When Li2BaSbH (Cmcm) is calculated with r2SCAN, the energy of formation is -0.85 eV per atom.

When Li3YBr6 (C2) is calculated with r2SCAN+rVV10, the energy above hull is 3 meV/atom, the cohesive energy is 3.70 eV/atom and the density is 3.82 g/cm³.

We ran r2SCAN on ScRhAl5 (P4/mmm) and found that its bulk modulus is 110 GPa.

When PbBi2Po2S2 (R-3m) is calculated with r2SCAN+rVV10, the highest phonon frequency is 229 cm-1, the mean phonon frequency is 96 cm-1, the Debye temperature of the mean phonon frequency is 183 K, the widest phonon gap is 0 cm-1, the zero point energy is 17.8 meV/atom and the isochoric specific heat at 298 K is 0.154 J/(g K).

We ran r2SCAN+rVV10 on Bi8Te3 (R-3m) and found that its rms displacement along one axis at 298 K (Bi) is 0.123 Å and its rms displacement along one axis at 298 K (Te) is 0.108 Å.

When GeSiS4 (I-4) is calculated with GW (G0W0 from r2SCAN), the calculated least direct gap is 4.40 eV, the quasiparticle weight at valence top is 0.76, the quasiparticle weight at conduction bottom is 0.79, the calculated band gap with spin-orbit coupling is 4.17 eV and the calculated least direct gap with spin-orbit coupling is 4.39 eV.

We ran r2SCAN+U+rVV10 on MoO(PO4) (P4/n) (remark: One compound that might be among its lowest competing phases, Mo2O(PO4)(P2O7) (from the Materials Project, space group Pbcm, with 68 atoms in its primitive cell), went uncalculated, so the energy above the hull may be too low) and found that its energy above hull is 0.0 meV/atom.

When I4/mcm Ta2B(211) on F-43m InAs(110) is calculated with r2SCAN+rVV10, the shortest distance across is 2.20 Å and the interface dipole is 0.38 eV.